Calculated properties

| crystal | space group | case | theory | remark | result | measured |
|---|---|---|---|---|---|---|
| Mg6SnO8 | Fm-3m | O vacancy, site 24e at 0.24 0 0 | r²SCAN with HSE06 band edges | further charges may be stable; The perfect crystal gains by a distortion that a defect or a carrier set off in another calculation, so it is probably unstable at 0 K, and these numbers are for the undistorted form | zero-phonon line energy E_ZPL for capture of a hole by the defect with charge 0 2.84 eV; lattice relaxation energy for hole capture by the 0 charge state 1.17 eV; mean phonon energy of the q → q + 1 hole-capture transition with q = 0 58 meV; lower limit of the Huang-Rhys parameter for hole capture at q = 0 20.2; classical barrier for nonradiative hole capture in charge state 0 0.59 eV; free-to-bound emission peak (radiative hole capture, initial q = 0) 1.67 eV | - |
| Bi1 I1 O4 | Pca21, no. 29 | - | r²SCAN+rVV10 and r²SCAN | - | Fröhlich coupling constant α for electrons 2.01; polaron binding energy for electrons 92 meV; polaron mass for electrons 0.73 m_0; α_h 6.09; effective LO phonon energy ħω_LO 45 meV | - |
| K2Ti(O2)F4·H2O | P21/c | - | DFT-HSE06 | - | calculated bandgap energy 4.51 eV | - |
| NaBeN | P63/mmc | neutral N vacancy, N-rich | DFT-r2SCAN | - | formation energy E_f 4.36 eV | - |
| Sr2MgPtO6 | R-3 | - | DFT-r2SCAN | without LO-TO splitting | highest optical phonon frequency at Γ 738 1/cm | - |
| Ge1 La1 Nb1 | P4/nmm, no. 129 | - | DFT-r2SCAN | - | volume per atom 23.8 Å3/atom | - |
| AlInP2 (112) [zincblende (110)]/Ga2AsP (112) [zincblende (110)] heterointerface, fit 2 | - | - | DFT-HSE06 | not checked against measurements | valence band lineup (AlInP2 measured from Ga2AsP) -0.39 eV; conduction band lineup (AlInP2 measured from Ga2AsP) 0.03 eV | - |
| CuAl2O4 | I41/amd | double counting: following, bands: r2scan, kelvin: 600 | r²SCAN+DMFT at 600 K | - | magnetic-ion character at the poorer band edge in DMFT, set to 0 if gapless or if a wide band determines the gap 61 % | - |
| Ag1 Co1 F6 In1 | P-31c, no. 163 | - | r²SCAN+U | - | depth of the opposite-spin VBM below the overall VBM 0.02 eV; energy of the other spin channel's band edge above the conduction band minimum 0.07 eV | - |
| Mg1 Se3 Zn2 | Cmc21, no. 36 | temperature: 900, bands: hse06, carriers: electrons, doping: 19 | r²SCAN's bands fitted to HSE06's (with spin-orbit coupling) | - | band-gap energy of the bands employed, from HSE06 with spin-orbit coupling (SOC) 2.69 eV | - |
| Al1 Na1 P1 | C2/m, no. 12 | - | DFT-r2SCAN | - | mean atoms-in-molecules (AIM) charge on Na 0.83 e; mean atoms-in-molecules (AIM) charge on Al 1.43 e; mean atoms-in-molecules (AIM) charge on P -2.26 e | - |
| Cr1 F4 Sr1 | I4/mcm, no. 140 | - | r²SCAN+U | - | net magnetic moment μ 0.67 μ_B/atom | - |
| Mo1 P2 | C2/m, no. 12 | +3% biaxial strain parallel to (001) | HISS | - | average DOS within approximately ±0.2 eV of the Fermi level 0.161 states/eV per atom; strain energy 31.68 meV atom⁻¹; mean in-plane stress (negative in compression) 11.25 GPa | - |
| C2/c Li3TaO4(001) on Pm-3m SrZrO3(100) | - | - | r²SCAN+rVV10 with HSE06 band edges | - | valence band lineup (Li3TaO4 measured from SrZrO3) -0.970 eV; conduction band lineup (Li3TaO4 measured from SrZrO3) 0.338 eV | - |
| ScTi(BO3)2 | P21/c | temperature: 300, grain: 20 | Boltzmann equation in r²SCAN | - | mean relative spectral width of the phonon modes at room temperature from Boltzmann transport theory at the r²SCAN level 0.94 %; coherence fraction κ_C/(κ_P + κ_C) at room temperature from r2SCAN BTE calculations 3.62 % | - |
| cubic cadmium selenide (110)/beryllium sulfide (110) heterointerface | - | - | r²SCAN+rVV10 with HSE06 band edges | - | valence band lineup (CdSe measured from BeS) 0.732 eV; conduction band lineup (CdSe measured from BeS) -1.96 eV | - |
| Mn1 Rh5 | Cmmm, no. 65 | - | DFT-r2SCAN | doubtful: it includes the strain energy of another functional's geometry | enthalpy of formation -0.13 eV/atom | - |
| Ag1 Al1 Mg2 Te4 | I-42m, no. 121 | - | r²SCAN and r²SCAN+rVV10 | signs depend on the cell's orientation | ionic contribution to the clamped EO tensor element r63 0.26 pm/V; ionic contribution to the clamped EO tensor element r41 0.14 pm/V | - |
| Pd3 S1 | Cmcm, no. 63 | - | DFT-r2SCAN | - | average linear thermal expansion coefficient at room temperature 10.9 ppm/K; α_L (full QHA, 300 K) 11.7 ppm/K; electronic contribution to the thermal expansion coefficient 0.2 ppm/K; Grüneisen parameter γ at room temperature 1.36; thermal pressure coefficient at room temperature 3.4 MPa/K; relative volume increase due to zero-point motion 0.37 % of volume | - |
| α-Al2O3 | R-3c | Si on Al's site next to Zn on Al's site | DFT-HSE06 | - | charge-state transition level (2+/1+) referenced to the VBM 0.24 eV; charge-state transition level (2+/1+) under the CBM 7.87 eV; charge-state transition level (1+/0) referenced to the VBM 0.55 eV; charge-state transition level (1+/0) under the CBM 7.55 eV; charge-state transition level (0/2−) referenced to the VBM 7.38 eV; charge-state transition level (0/2−) under the CBM 0.73 eV | - |
| Mn2Ga5 | P4/mbm | - | DFT-r2SCAN | - | net magnetic moment μ 0.73 μ_B/atom | saturation moment per atom 0.3871 μB (magnetisation measurement) |
| amorphous Y39Hf31Al30 oxide | - | - | r²SCAN+rVV10 | a learned potential made the glass | harmonic heat capacity at 100 K 0.156 kJ/(kg K); harmonic heat capacity at 150 K 0.240 kJ/(kg K); harmonic heat capacity at 200 K 0.307 kJ/(kg K); harmonic heat capacity at 250 K 0.358 kJ/(kg K); harmonic heat capacity at room temperature 0.395 kJ/(kg K); harmonic heat capacity at 400 K 0.443 kJ/(kg K) | - |
| Al2 Cu1 Mn1 | P4/mmm, no. 123 | - | DFT-r2SCAN | metallic, and in good metals electrons carry most of the heat | bulk/shear modulus ratio 1.76; longitudinal sound velocity v_L 6.19 km s⁻¹; shear-wave speed c_s 3.52 km s⁻¹; characteristic Debye temperature Θ 492 K; κ_min 1.3 W/m-K | - |
| SrBiSe2F | P4/nmm | - | r²SCAN+rVV10 | - | enthalpy of formation -1.98 eV/atom | - |